First-principles data

cesium silver mercury fluoride CsAg₂HgF₈ [P1̄] by DFT (r2SCAN) → net moment 0.08 μB per atom
magnesium mercury cadmium selenide MgHg₂Cd₂Se₅ [I4̄m2] by hybrid DFT (HSE06) → computed band gap 0.97 eV
beta-Sr₂SiO₄ by DFT (r2SCAN) → band edge's slope at 300 K (conduction edge at a fixed lattice) -0.49 meV/K, band edge's zero point shift (conduction edge at a fixed lattice) -207 meV, band edge's shift at 300 K (conduction edge at a fixed lattice) -292 meV
a-Ge₁₇Se₆₈Te₁₅ by r2SCAN+rVV10 (remark: a learned potential made the glass) → harmonic heat capacity (500 K) 0.287 J/(g K), harmonic heat capacity (600 K) 0.289 J/(g K)
InAl₆Sb₃As₄ [C2/m] by DFT (r2SCAN) → lowest optical phonon at the zone centre (negative if imaginary) 38.96 cm⁻¹
Re-Ir-Ni-Ga compound Re₂IrNi₃Ga₂ [P4̄m2] by DFT (PBEsol) → lowest optical phonon at the zone centre (negative if imaginary) 88.70 cm⁻¹
ilmenite-type ZnTiO₃ [R3̄] by a hybrid's calculation of manganese's light (HSE06 ΔSCF on r2SCAN+U's structure, scaled to measurement) → energy of Mn²⁺'s emission 1.78 eV
Hf-Cu-Zn compound HfCu₂Zn₂ [Pmmn] by DFT (r2SCAN) → width of hyperbolic range 0.00 eV, mean interband ε2 from 800 to 2500 nm 37